When FeAl in Pm-3m is calculated with MS2, the local spin moment on Fe is 1.28 Bohr magnetons. As measured, it has an ordered moment of 0 μB (for Fe).
We ran r2SCAN on NiFeO(PO4) in Pnma and found that its E_form is -1.93 eV/atom.
When Ag2Mg3F8 in C2/m is calculated with r2SCAN, the E_form is -2.96 eV/atom.
When Ca8N2P2TeSe in Amm2 is calculated with optB88-vdW (remark: doubtful: it includes the strain energy of another functional's geometry), the excess enthalpy over a mechanical mixture of Cmcm Ca4NPTe and Cmcm Ca4NPSe is 2.547 meV per atom.
When double perovskite Cs2AgInF6 in Fm-3m is calculated with r2SCAN, the E_hull is 0.0 meV per atom, the cohesive energy per atom is 3.83 eV/atom and the density is 5.39 g/cm³.
We ran RPBE on Fe4CoAl2(11-20) in R-3m (slab: large) and found that its ΔE_O (RPBE) is -0.624 eV.
We ran PET-OMat-S (machine-learned potential) on In2Al3As3Bi2 in R3m (remark: without LO-TO splitting) and found that its top zone-centre optical mode is 324 cm⁻¹.
When Cd2Sn2As2BiSb in C2 is calculated with HSE06, the excess enthalpy over a mechanical mixture of I212121 CdSnAsSb and I212121 CdSnAsBi is 0.653 meV per atom.